DFT results

Compound, Symmetry, System, Theory, Remark, Result, experimental value
monoclinic Li2NiMn2TiO8, "C2/m, No. 12", -, r2SCAN+U, -, energy above hull 30 meV/atom; density 4.24 g/cm³, -
tetragonal BeCdSn2As4, "I-4, No. 82", -, LDA, -, lowest optical phonon at the zone centre (negative if imaginary) 58.64 cm⁻¹, -
single-layer PtS2 supported on NiAl(110), -, -, r2SCAN+rVV10 with HSE06 band edges, "the sheet didn't stay whole; this method failed a lab check: a barrier's change between two contacts, against spectra", electron barrier 1.265 eV; hole barrier 1.385 eV, -
cubic Ca6HfO8, "Fm-3m, No. 225", electron transport, HSE06+SOC, -, Seebeck coefficient at 300 K (doping 1e+18 per cm³) -544 μV/K; Seebeck coefficient at 300 K (doping 1e+19 per cm³) -348 μV/K; Seebeck coefficient at 300 K (doping 1e+20 per cm³) -168 μV/K; Seebeck coefficient at 300 K (doping 1e+21 per cm³) -48 μV/K, -
Pt7In, Fm-3m, -, PBEsol, doubtful, density of states within about 0.2 eV of the Fermi level 1.103 states/eV per atom, -
rhombohedral PbTa4O11, "R32, No. 155", -, HSE06, -, theoretical least direct gap 4.59 eV; theoretical band gap with spin-orbit coupling 4.48 eV; theoretical least direct gap with spin-orbit coupling 4.52 eV, PbTa4O11 (R3): band gap 3.8 eV (powder)
monoclinic K2AuTlO, "P2_1/m, No. 11", -, r2SCAN+rVV10, -, electron density of states mass 1.5 m_e; effective density of conduction states at 300 K 4.5e+19 per cm³; distance to the next conduction band 0.31 eV; hole mass 0.81 m_e; hole density of states mass 2.4 m_e; effective density of valence states at 300 K 9.1e+19 per cm³, -
YMgGa3, Cmcm, -, r2SCAN, -, unscreened plasma energy of free electrons 4.36 eV; least unscreened plasma energy over polarisations 3.16 eV; lowest plasmon 13.76 eV; sunlight absorbed by an opaque piece 46 %; daylight through a 10 nm film 27 %; width of hyperbolic range 0.00 eV, -
hexagonal Ti2CrN, "P6_3/mmc, No. 194", -, HSE06, -, theoretical band gap 0.00 eV, -
orthorhombic SnGeSi, "Imm2, No. 44", -, PBEsol, -, energy of formation 0.09 eV per atom, -
hexagonal Sc3NiCu2Zn3, "P-62m, No. 189", -, r2SCAN, -, bulk modulus 103 GPa, -
B2 strontium monosulfide, -, holes in the valence band, HSE06+SOC, -, Seebeck coefficient at 600 K (doping 1e+18 per cm³) 624 μV/K; Seebeck coefficient at 600 K (doping 1e+19 per cm³) 426 μV/K; Seebeck coefficient at 600 K (doping 1e+20 per cm³) 235 μV/K; Seebeck coefficient at 600 K (doping 1e+21 per cm³) 90 μV/K, -
monoclinic BaSF, "C2/m, No. 12", -, r2SCAN, -, highest polar longitudinal frequency 337 cm-1, -
orthorhombic SrRu2C2, "Fddd, No. 70", -, r2SCAN, -, field gradient Vzz (Sr) 3.51 ×10²¹ V/m²; field gradient's asymmetry (Sr) 0.28; quadrupole coupling size (Sr) 25.9 MHz; highest NQR line (Sr) 4.28 MHz; field gradient Vzz (Ru) 5.67 ×10²¹ V/m²; field gradient's asymmetry (Ru) 0.53, -
tetragonal GdCo4B4, "P4_2/nmc, No. 137", -, r2SCAN, -, states at the Fermi level 0.29 per eV per atom, -
tetragonal ordered ZnS0.5Se0.5, "P-4m2, No. 115", -, MACE-MPA-0 (machine-learned potential), -, volume 21.9 Å³ per atom, -
amorphous niobium hafnium lanthanum oxide (Nb0.5Hf0.25La0.25O2.125), -, -, r2SCAN+rVV10, a learned potential made the glass, density 6.10 g/cm³, -
Cd2TeS, I-42d, -, r2SCAN+rVV10 and r2SCAN, -, electron Frohlich coupling 0.396; electron polaron binding 11 meV; electron polaron mass 0.12 m_e; hole Frohlich coupling 0.834; hole polaron binding 23 meV; mean longitudinal polar phonon 28 meV, -
WVCSi, Pmm2, -, PBEsol, -, resistivity at 300 K 84.5 μΩ cm, -
Sm3Au3Bi4, I-43d, Sm vacancy, r2SCAN+rVV10 with HSE06 band edges, -, unpaired electrons outside 4f shells (charge 0) 1; unpaired electrons outside 4f shells (charge -1) 0.00; unpaired electrons outside 4f shells (charge -3) 0.00, -
monoclinic Na3Mg2IrO6, "C2/m, No. 12", -, r2SCAN shifted to the HSE06 gap, -, refractive index at long wavelengths 2.48; electronic permittivity 6.17; birefringence at long wavelengths 0.938; birefringence at 589 nm 2.618; onset of direct absorption at 1 per μm 1.58 eV; theoretical onset above band gap 0.01 eV, -
orthorhombic molybdenum dioxydifluoride, "Cmcm, No. 63", -, r2SCAN+rVV10, -, gap slope with pressure -32.8 meV/GPa; theoretical gap slope with log volume 1.05 eV; theoretical least direct gap slope with log volume 2.78 eV; hydrostatic bulk modulus 31.9 GPa, -
trigonal Cs2YScS4, "P-3m1, No. 164", -, r2SCAN, -, energy of formation -2.06 eV per atom, -
InAlSb (37.8% In), "F-43m, No. 216", random solid solution, r2SCAN+rVV10, -, volume 31.1 Å³ per atom, -